DFT results

Within r²SCAN, Cr3BN [Cmcm] is found to have a net magnetization of 0.00 μ_B/atom.
Within r²SCAN, Ti(CO3)2 [R-3] is found to have a net magnetization of 0.00 μ_B/atom.
Within r2SCAN+rVV10, Na2Cu2UTe4 [C2/m] is found to have a net magnetization of 0.00 μ_B/atom.
Within r2SCAN+U+rVV10, RbCr2Cl6 [P-31m] is found to have a net magnetization of 0.78 μ_B/atom.
LiNiPO4 [Pnma] was studied in r2SCANh (remark: in its own antiferromagnetic order), where its net magnetization equals 0.00 μ_B/atom.
Experiment gives ScFe2 (P63/mmc) a saturation moment per atom of 0.7733 μB (powder, 4 K, magnetometry). ScFe2 [Fd-3m] was studied in r²SCAN, where its net magnetization equals 1.11 μ_B/atom.
Within r²SCAN, Ti2Cu3Al3 [Pmmm] is found to have a net magnetization of 0.00 μ_B/atom.
Within optB88-vdW, μ-Nb6Co7 [R-3m] is found to have a net magnetization of 0.10 μ_B/atom.
MnPd7 [P-6m2] was studied in r²SCAN, where its net magnetization equals 0.81 μ_B/atom.
Within MS2, hcp Sc [P63/mmc] is found to have a net magnetization of 0.59 μ_B/atom.
Cu2InS3 [Fdd2] was studied in r2SCAN+rVV10, where its net magnetization equals 0.00 μ_B/atom.
CuScSe2 [C2/m] was studied in r²SCAN, where its net magnetization equals 0.00 μ_B/atom.
MnGe2I6 [P-31m] was studied in r2SCAN+U+rVV10, where its net magnetization equals 0.00 μ_B/atom.
Within r²SCAN, Ba2LuTcO6 [Fm-3m] is found to have a net magnetization of 0.20 μ_B/atom.
YbPt2AuB [P4mm] was studied in r²SCAN (remark: the magnetic order is undecided), where its net magnetization equals 0.00 μ_B/atom.
Pt2Au2Be [P63/mmc] was studied in r²SCAN, where its net magnetization equals 0.00 μ_B/atom.
Li4SnVO6 [C2] was studied in r2SCAN+U, where its net magnetization equals 0.08 μ_B/atom.
Within r²SCAN, Co3PtN [Pm-3m] is found to have a net magnetization of 1.11 μ_B/atom.
Y7Co3 [P21] was studied in r²SCAN, where its net magnetization equals 0.00 μ_B/atom.
Within r²SCAN, Mg3HfCo8 [R3m] is found to have a net magnetization of 1.00 μ_B/atom.
Ca(BrO3)2 [Fdd2] was studied in r²SCAN, where its net magnetization equals 0.00 μ_B/atom.
Within LDA, PbIrF6 [R-3] is found to have a net magnetization of 0.12 μ_B/atom.
Within r2SCAN+rVV10, Mg2Sn3Se6S2 [P213] is found to have a net magnetization of 0.00 μ_B/atom.
Within r2SCAN+U, CsTl2PuCl6 [P21/c] is found to have a net magnetization of 0.50 μ_B/atom.